Calculated properties

## orthorhombic CdMgSeTe [#24]
DFT (PBEsol) results
remark: without LO-TO splitting
highest zone-center phonon: 268 cm-1

## monoclinic GaCl [#12], two-dimensional crystal, 3-layer
rVV10 results
cleavage energy: 0.28 J/m2

## cubic KTaO3 [#221], under +3.6% shear between [110] and [001]
PET-OMAD-S (machine-learned potential) results
mean lattice thermal conductivity at 300 K: 13.83 W/(m K)
mean lattice thermal conductivity at 300 K with a single isotope of each element: 13.91 W/(m K)
measured: unstrained KTaO3 (Pm-3m): thermal conductivity = 13.1 W/(m K) (300 K)

## monoclinic Sr2V2O7 [#12], temp. 300 K
DFT (r2SCAN) results
median speed (heat carriers): 2.8 km/s

## monoclinic Mg3Si2 [#15]
DFT (r2SCAN) results
computed band gap: 0.00 eV

## orthorhombic Sn2Si4C3Ge3 [#25], biaxial ε∥ = -1%, (010) plane
MACE-MPA-0 (machine-learned potential) results
volume: 17.4 Å³/atom

## 1L-Sb2Te3 in contact with Pd (111)
r²SCAN+rVV10 results
unrelaxed work of separation: 1.852 J/m²
spacing: 2.201 Å
work function of the contact: 5.289 eV
change of vacuum level on adding the sheet: -0.678 eV

## TiAl3 on SiGe(001)
DFT (r2SCAN) results
interface energy: 1.01 J/m²

## Ti3Mo2Al [P4/mmm], at 12 GPa
DFT (r2SCAN) results
change in volume: -6.664 %

## tetragonal GaSn2Sb [#122]
r²SCAN+rVV10 results
mean Bader charge (Ga): 0.02 e
mean Bader charge (Sn): 0.18 e
mean Bader charge (Sb): -0.38 e

## monoclinic Ba2AlH7 [#15]
DFT (r2SCAN) results
energy above hull: 0.0 meV/atom
cohesive energy: 2.93 eV/atom
density: 3.64 g/cm³

## hexagonal BaHfTe2 [#194]
r²SCAN+rVV10 results
density: 7.74 g/cm³
energy above competing phases: 316 meV/atom
cohesive energy: 4.63 eV/atom
states at Fermi level: 0.72 per eV per atom